DFT results

| Crystal | Symmetry | System | Functional | Result | lab value |
|---|---|---|---|---|---|
| 1T-chromium disulfide | - | - | r2SCAN+rVV10 | unit-cell edge length a 3.350 angstrom; c lattice constant 5.318 angstrom; crystal density 3.729 g cm⁻³; average distance from each atom to its closest neighbor 2.351 angstrom; avg. distance from Cr to its 6 NNs 2.351 angstrom | - |
| trinickel diborate kotoite | - | - | LDA | unit-cell edge length a 4.361 angstrom; unit-cell edge length b 5.289 angstrom; c lattice constant 8.116 angstrom | a = 4.459, b = 5.396, c = 8.297 Å (diffraction, on the paper's own axes) |
| MgZn2S3 | Pmn21 | sulfur-site phosphorus (P_S) (next to 1 Mg and 3 Zn), 1 in 12 | r²SCAN | unit-cell edge length a 3.850 angstrom; unit-cell edge length b 11.63 angstrom; c lattice constant 5.540 angstrom; ⟨d⟩ from the doped site to its 4 NNs 2.376 angstrom; change in average atomic volume 0.507 % | - |
| monoclinic digallium trisulfide | Cc | - | r2SCAN0 | unit-cell edge length a 11.228 angstrom; unit-cell edge length b 6.445 angstrom; c lattice constant 7.038 angstrom; β 121.15 degrees | a = 11.121, b = 6.409, c = 7.012 Å (powder, synchrotron X-ray diffraction, on the paper's own axes) |
| SrLaCu2Sb2 | P-3m1 | - | r²SCAN | unit-cell edge length a 4.446 angstrom; c lattice constant 8.936 angstrom; crystal density 6.483 g cm⁻³; average distance from each atom to its closest neighbor 2.828 angstrom | - |
| dizirconium carbide (Zr2C) | P42/mnm | - | r²SCAN | unit-cell edge length a 5.504 angstrom; c lattice constant 3.406 angstrom; crystal density 6.258 g cm⁻³; average distance from each atom to its closest neighbor 2.318 angstrom | - |
| Cu5SnSi | P4/mmm | -3% uniaxial strain along [110] | r²SCAN | unit-cell edge length a 3.954 angstrom; c lattice constant 6.187 angstrom; crystal density 7.982 g cm⁻³; average distance from each atom to its closest neighbor 2.450 angstrom; shortest Cu–X distance (X in the first shell) 2.359 angstrom; longest Cu bond length in the first coordination shell 3.093 angstrom | - |
| Fe2Pt5Ni3 | C2/m | -1% uniaxial strain along [010] | PBEsol | unit-cell edge length a 8.450 angstrom; unit-cell edge length b 3.631 angstrom; c lattice constant 8.528 angstrom; crystal density 16.03 g cm⁻³; average distance from each atom to its closest neighbor 2.581 angstrom; shortest Ni–X distance (X in the first shell) 2.560 angstrom | - |
| TaFeAs | Pnma | tantalum-site scandium (Sc_Ta), 1 in 8 | r²SCAN | unit-cell edge length a 6.265 angstrom; unit-cell edge length b 3.751 angstrom; c lattice constant 7.036 angstrom; ⟨d⟩ from the doped site to its 11 NNs 2.782 angstrom; change in average atomic volume 0.816 % | - |
| Y2ScInN4 | Pmm2 | indium-site aluminum (Al_In), 1 in 4 | r²SCAN | unit-cell edge length a 3.327 angstrom; unit-cell edge length b 4.768 angstrom; c lattice constant 6.612 angstrom; ⟨d⟩ from the doped site to its 6 NNs 2.234 angstrom; change in average atomic volume -1.803 % | - |
| LiBeAs | P63mc | - | r²SCAN | unit-cell edge length a 3.854 angstrom; c lattice constant 6.244 angstrom; crystal density 3.757 g cm⁻³; average distance from each atom to its closest neighbor 2.385 angstrom | LiBeAs (ZrSiS type, P4/nmm): density = 3.41 g/cm³ (single crystal) |
| In4Ga2PAs5 | P1 | - | r²SCAN | unit-cell edge length a 4.183 angstrom; unit-cell edge length b 8.351 angstrom; c lattice constant 9.415 angstrom | - |
| fluorite cadmium difluoride | Fm-3m | - | r²SCAN | unit-cell edge length a 5.388 angstrom; crystal density 6.385 g cm⁻³; average distance from each atom to its closest neighbor 2.333 angstrom; avg. distance from Cd to its 8 NNs 2.333 angstrom | a = 5.393 Å (fluorite, 298 K), density = 6.39 g/cm³ |
| Sc3HfPd4 | R-3m | hafnium-site niobium (Nb_Hf), 1 in 4 | r²SCAN | unit-cell edge length a 4.655 angstrom; c lattice constant 22.95 angstrom; ⟨d⟩ from the doped site to its 8 NNs 2.774 angstrom; change in average atomic volume -0.594 % | - |
| ScInGaAlAs4 | Pm | at 0.5 GPa | r²SCAN | unit-cell edge length a 7.274 angstrom; unit-cell edge length b 4.126 angstrom; c lattice constant 7.278 angstrom; crystal density 4.545 g cm⁻³; average distance from each atom to its closest neighbor 2.506 angstrom; shortest Ga–X distance (X in the first shell) 2.464 angstrom | - |
| MnCo | Cmcm | - | r²SCAN | unit-cell edge length a 2.401 angstrom; unit-cell edge length b 17.60 angstrom; c lattice constant 3.843 angstrom; crystal density 9.316 g cm⁻³; average distance from each atom to its closest neighbor 2.347 angstrom; avg. distance from Co to its 11 NNs 2.403 angstrom | - |